Calculated properties

We ran r2SCAN+U on nickel chromium oxide (NiCrO4) (Cmcm) (evaluated at temperature T = 300 K) and found that its lattice thermal conductivity (a) is 15 W/(m K), its lattice thermal conductivity (b) is 11 W/(m K) and its lattice thermal conductivity (c) is 12 W/(m K).
When aluminum tantalum oxide (AlTaO4) (I41/a) (evaluated at temperature T = 300 K) is calculated with DFT (r2SCAN), the lattice thermal conductivity is 8.7 W/(m K), the isotopically pure lattice thermal conductivity is 8.7 W/(m K), the lattice thermal conductivity in 100 nm grains is 6.0 W/(m K), the lattice thermal diffusivity is 2.9 mm²/s, the isochoric heat capacity is 2.95 MJ/(m³ K) and the heat capacity weighted anharmonic linewidth percent of frequency is 1.8. Measurements on AlTaO4 (C2/m) find a thermal conductivity of 3.9 W/(m K) (polycrystal, 94.5% dense, 298 K, laser flash with DSC heat capacity).
When wurtz-kesterite ZnLi2GeSe4 (evaluated at temperature T = 300 K) is calculated with DFT (r2SCAN), the lattice thermal conductivity is 4.3 W/(m K), the isotopically pure lattice thermal conductivity is 4.4 W/(m K), the lattice thermal conductivity in 100 nm grains is 2.3 W/(m K), the lattice thermal diffusivity is 2.7 mm²/s, the isochoric heat capacity is 1.62 MJ/(m³ K) and the heat capacity weighted anharmonic linewidth percent of frequency is 1.4.
We ran r2SCAN+U on strontium indium chromium oxide (Sr3InCrO6) (R-3c) (evaluated at temperature T = 600 K) and found that its lattice thermal conductivity is 2.9 W/(m K), its isotopically pure lattice thermal conductivity is 2.9 W/(m K), its lattice thermal conductivity in 100 nm grains is 2.4 W/(m K), its lattice thermal diffusivity is 1.0 mm²/s, its isochoric heat capacity is 2.86 MJ/(m³ K) and its heat capacity weighted anharmonic linewidth percent of frequency is 4.4.
We ran DFT (r2SCAN) on zinc scandium aluminum oxide (ZnScAlO4) (Imma) (evaluated at temperature T = 600 K) and found that its lattice thermal conductivity is 7.0 W/(m K), its isotopically pure lattice thermal conductivity is 7.0 W/(m K), its lattice thermal conductivity in 100 nm grains is 4.9 W/(m K), its lattice thermal diffusivity is 2.0 mm²/s, its isochoric heat capacity is 3.57 MJ/(m³ K) and its heat capacity weighted anharmonic linewidth percent of frequency is 3.9.
We ran DFT (r2SCAN) on SnBa2S3F2 (Pnma) (evaluated at temperature T = 600 K) and found that its lattice thermal conductivity (a) is 1.5 W/(m K), its lattice thermal conductivity (b) is 1.3 W/(m K) and its lattice thermal conductivity (c) is 1.0 W/(m K).
We ran r2SCAN+rVV10 on Ba3SeS2 (P-3m1) (evaluated at temperature T = 300 K) and found that its lattice thermal conductivity is 4.9 W/(m K), its isotopically pure lattice thermal conductivity is 4.9 W/(m K), its lattice thermal conductivity in 100 nm grains is 3.1 W/(m K), its lattice thermal diffusivity is 4.1 mm²/s, its isochoric heat capacity is 1.19 MJ/(m³ K) and its heat capacity weighted anharmonic linewidth percent of frequency is 1.8.
When Rb2TiTeO6 (R3) (at 600 K) is calculated with DFT (r2SCAN), the lattice thermal conductivity (a) is 2.1 W/(m K), the lattice thermal conductivity (b) is 2.1 W/(m K) and the lattice thermal conductivity (c) is 0.97 W/(m K).
When Gd2OSeF2 (P63/m) (evaluated at temperature T = 600 K) is calculated with DFT (r2SCAN), the lattice thermal conductivity (a) is 1.2 W/(m K), the lattice thermal conductivity (b) is 1.2 W/(m K) and the lattice thermal conductivity (c) is 3.0 W/(m K).
We ran DFT (r2SCAN) on Ca3GaN3 (Cmcm) (at 600 K) and found that its lattice thermal conductivity (a) is 2.7 W/(m K), its lattice thermal conductivity (b) is 2.7 W/(m K) and its lattice thermal conductivity (c) is 3.1 W/(m K).
We ran r2SCAN+U on zinc nickel oxide (ZnNiO2) (R-3m) (evaluated at temperature T = 300 K) and found that its lattice thermal conductivity (a) is 12 W/(m K), its lattice thermal conductivity (b) is 12 W/(m K) and its lattice thermal conductivity (c) is 12 W/(m K).
We ran r2SCAN+U on CoZnGeO4 (P4122) (evaluated at temperature T = 300 K) and found that its lattice thermal conductivity (a) is 17 W/(m K), its lattice thermal conductivity (b) is 17 W/(m K) and its lattice thermal conductivity (c) is 17 W/(m K).